[r2SCAN] La2Ir2Al in Immm, #71: modulus of rigidity = 25.2 GPa, E = 69.9 GPa, transverse contraction ratio = 0.39, crystal density = 10.2 g/cm³, hydrostatic bulk modulus = 104 GPa, elastic anisotropy (universal index) = 1.3
[PBEsol] Mg4ZnO5 in I4/mmm, #139, under 12 GPa: V/N = 8.8 Å³ per atom
[HSE06] Ga3BP3Sb in Amm2, #38: calculated band gap = 1.57 eV
[HSE06] TaRhNi4 in F-43m, #216: V/N = 11.8 Å³ per atom
[a Pourbaix diagram (r2SCAN, with tabulated energies of ions and oxides)] PtTe in R-3m, #166: dissolved plus gaseous atom fraction on an O- and H-free basis (pH = 1, E = 0.8 V) = 50 %, volume ratio of oxygen-containing solid products to the parent phase at pH 1 and 0.8 V = 0.0, energy above the Pourbaix hull at pH = 1 and E = 0.8 V = 0.43 eV per atom
[r2SCAN+rVV10] (Al2O3)0.702(MgO)0.246(Ta2O5)0.053 glass (remark: a learned potential made the glass; this method failed its lab check; its conductivities tend to be low): κAF at 300 K = 1.35 W/(m K), thermal diffusivity coefficient at 300 K = 0.549 mm²/s
[r2SCAN+U] BaFeRhO6 in P312, #149, at 300 kelvin: median mean free path Λ of thermal energy carriers = 18 nm, median speed of heat-carrying phonons = 2.7 km/s, median phonon lifetime (heat-carrying modes) = 8.2 ps
[GLLB-SC] MgCdHgTe3 in P3m1, #156: hole effective mass (harmonic mean over directions) = 0.160 m_e
[r2SCAN+U] CsSn2VF8 in P-1, #2: avg. Bader charge (Cs) = 0.91 e, avg. Bader charge (Sn) = 1.61 e, avg. Bader charge (V) = 2.14 e, avg. Bader charge (F) = -0.78 e
[MS-PBEl] TiPdNiSn in F-43m, #216, neutral Pd vacancy defect (Vac_Pd), 32 atoms per supercell, pure elements as reference (remark: doubtful: it includes the strain energy of another functional's geometry): ΔEf = 1.05 eV
[HSEsol+SOC] TaNbN2 in Pmma, #51: V/N = 10.3 Å³ per atom
[HSE06] Sr(NO3)2 in Pa-3, (100) surface, ending in 2 O over N, O, Sr, O, N and O, from the bulk band edges: conduction band minimum below the vacuum level = 3.76 eV
[r2SCAN] HoScS3 in Pnma, #62, at 600 kelvin: frequency at which the normalised accumulated lattice thermal conductivity for 100 nm crystallites reaches 50% = 61 cm^-1, frequency at which the normalised accumulated lattice thermal conductivity for 100 nm crystallites reaches 90% = 268 cm^-1
[r2SCAN] Zn3CdBi2P2N8 in P1, on the lattice of Zn3CdIn2P2N8: lowest q = 0 optical phonon frequency ν_opt (minus sign if imaginary) = 48.72 cm^-1
[OFR2] spinel cobalt(II,III) sulfide (remark: in its own antiferromagnetic order): magnetic moment = 0.00 μB per atom
[r2SCAN] TlVO2(SO4)·3H2O in P2_1, #4 (remark: signs depend on the cell's orientation): piezoelectric strain coefficient d14 = 1.3 pC/N, piezoelectric strain coefficient d16 = -9.8 pC/N, piezoelectric strain coefficient d21 = 0.5 pC/N, piezoelectric strain coefficient d22 = -4.6 pC/N, piezoelectric strain coefficient d23 = -2.2 pC/N, piezoelectric strain coefficient d25 = 6.7 pC/N